Calculated properties

When a sheet of Pt3SSe2Te3 (space group P3m1) (2 layers) is calculated with PBE+D3(BJ), the cleavage energy is 0.85 J/m². When a 2D slab of SnBiSbTe₄ (space group R3m) (2L) is calculated with rev-vdW-DF2, the cleavage energy is 0.33 J/m². We ran r2SCAN on MgTi₄N₅ (space group Immm) and found that its net magnetic moment is 0.00 μB per atom. When Cs2SbBr6 (space group Fm-3m) is calculated with r2SCAN+rVV10, from the optical spectrum, the plasma energy of the free electrons is 1.45 eV. When hcp Re (space group P63/mmc) (-1.5% biaxial strain in the (10-10) plane) is calculated with PBEsol (remark: without LO-TO splitting), the highest zone-center phonon frequency is 125 cm⁻¹. When BaCoF₄ (space group I4₁/a) is calculated with r2SCAN+U, the formation energy is -3.23 eV per atom. When WMoAgAl5 (space group P4/mmm) is calculated with PET-OMat-S (machine-learned potential), the shear modulus (Hill average) is 86.71 GPa, the Young's modulus (Hill average) is 216.6 GPa, the elastic constant C11 is 233.0 GPa, the elastic constant C12 is 130.7 GPa, the elastic constant C13 is 80.50 GPa and the elastic constant C33 is 247.5 GPa. We ran r2SCAN+rVV10 on spinel zinc thiochromite and found that its largest atomic moment is 2.76 μB, its magnetisation is 0.57 T and its lead of parallel spins over the best other order is 0.0 meV per magnetic atom. Measurements on it find a saturation moment per atom of 0.8571 μB (single crystal, in a saturating field, 1.5 K, pulsed-field magnetisation). When AlSb:Zn (N_Zn = 10^18.65 cm⁻³, T_growth = 900 °C, anion share = 0.5) is calculated with our DFT code (r2SCAN), the log10 of the holes per cm³ is 18.65, the acceptor level is 0.0334 eV and the supersaturation is -0.915 eV. When BaGaSnH (space group P3̄m1) is calculated with r2SCAN, the theoretical Kane energy of the transition across the least direct gap is 13.38 eV. We ran VASP (PBEsol with hybrid band edges) on gallium-doped silicon grown at 1000 °C with a dopant concentration of 10^20.1 cm⁻³ and found that its log10 of the holes per cm³ is 20.10, its acceptor level is 0.0431 eV and its supersaturation is 0.213 eV. When ordered Cd₀.₅Zn₀.₅Cl₂ (space group C2/m) is calculated with r2SCAN+rVV10, the volume is 24.6 Å³ per atom.